At the HSE level, V2O5 (#19) shows a calculated band gap of 3.0 eV. In experiments on V2O5 (phase not stated), the optical gap is 2.2 eV (undoped).
At the HSE level, scheelite-type NaReO4 shows a calculated band gap of 5.1 eV.
According to GW (G₀W₀@LDA), wurtzite MgTe has a calculated band gap of 3.6 eV. Experiment gives MgTe (P63mc) a band gap of 3.49 eV (β, wurtzite, direct).
According to GW (G₀W₀@r²SCAN), LuAgMgS3 (#156) (start: r²SCAN) has a calculated band gap of 2.1 eV.
At the HSE level, Na2Li2CaP2 (#166) shows a calculated band gap of 1.9 eV.
According to HSE, Si2(CN2)N2 (#41) has a calculated band gap of 5.8 eV.
At the PW91 level, a thin film exposing the (100) face of PdAg3 (around 10 Å in thickness) shows a calculated band gap of 0.0 eV.
According to GGA-PBEsol, cubic ReO3 (at a pressure of 20 GPa) has a calculated band gap of 0.0 eV. Measurements on ReO3 (Pm-3m) at ambient pressure find a band gap of 0 eV (a metal, no gap).
According to LAK, In3Sb2As (#156) has a calculated band gap of 0.0 eV.
At the GGA-PBEsol level, TiP (#194) shows a calculated band gap of 0.0 eV.
At the PBE0 level, KClO4 (#88) shows a calculated band gap of 8.5 eV. When KClO4 (Pnma) is measured, the band gap is 6.0 eV (approximate value).
According to vdW-DF3-opt2, Ir3O6(O2) (#10) has a calculated band gap of 0.0 eV.
At the GLLB-SC level, LiBeAs (#129) ([100] axis strained by +2%, remaining dimensions unchanged) shows a calculated band gap of 1.8 eV.
According to HSE, the (100) surface plane of ZrSiS (#129) (5.3 Å thick layer) has a calculated band gap of 0.0 eV. As measured, bulk ZrSiS (tetragonal layered, P4/nmm) has a band gap of 0 eV (metallic, no gap).
At the r²SCANh level, monoclinic NaMnO2 shows a calculated band gap of 3.1 eV.
At the GLLB-SC level, AgGaTe2 (I-42d) shows a calculated band gap of 0.8 eV. Measurements on it find a band gap of 1.32 eV (chalcopyrite, direct).
According to HSE, Cu3PaS4 (#215) has a calculated band gap of 1.6 eV.
At the HSE level, MgZrS2 (#194) shows a calculated band gap of 0.5 eV.
At the GGA-PBE level, Heusler ScPd2Pb shows a calculated band gap of 0.0 eV.
According to r²SCAN+rVV10, a two-dimensional crystal of BiNbS2Se2 (#6) (2-layer-thick film) has a calculated band gap of 0.3 eV.
At the LDA level, TaNi3 (#139) (lattice fixed to that of TaGa3) shows a calculated band gap of 0.0 eV.
At the HSE level, zinc-blende AlP (F-43m) (at 4 GPa) shows a calculated band gap of 2.3 eV. In the lab, AlP (F-43m) at ambient pressure shows a band gap of 2.42 eV (298 K).
According to GW (G₀W₀@PBE), LaYO3 (P-3m1) (+3.6% biaxial strain in the (0001) plane) has a calculated band gap of 5.1 eV.
At the HSE level, RbTi2N3 (P-3m1) shows a calculated band gap of 1.8 eV.
According to HSE, BiAuBr6 (C2/c) has a calculated band gap of 2.2 eV.
At the r²SCAN level, α-Li2O (+2.4% (111) biaxial strain) shows a calculated band gap of 5.6 eV. In the lab, unstrained Li2O (Fm-3m) shows a band gap of 8.0 eV (single crystal).
According to r²SCAN+U, K4ScCr2F12 (#8) has a calculated band gap of 2.2 eV.
According to GGA-PBEsol, NaInO2 (R-3m) (+2.4% biaxial strain in the (0001) plane) has a calculated band gap of 1.9 eV. Experimentally, unstrained NaInO2 (R-3m) has a band gap of 3.9 eV (powder).
According to HSE, ordered K0.4Na0.6CdOF (#99) has a calculated band gap of 1.4 eV.
At the HSE level, K2MgSnSe4 (#121) shows a calculated band gap of 2.9 eV.
At the LDA level, a sheet of In6Se5S (Cm) (1 layer) shows a calculated band gap of 1.5 eV.
At the r²SCAN level, RbLaS2 (R-3m) shows a calculated band gap of 3.0 eV. In the lab, RbLaS2 (R-3m) shows a band gap of 3.84 eV (doped, band edge in photoluminescence excitation).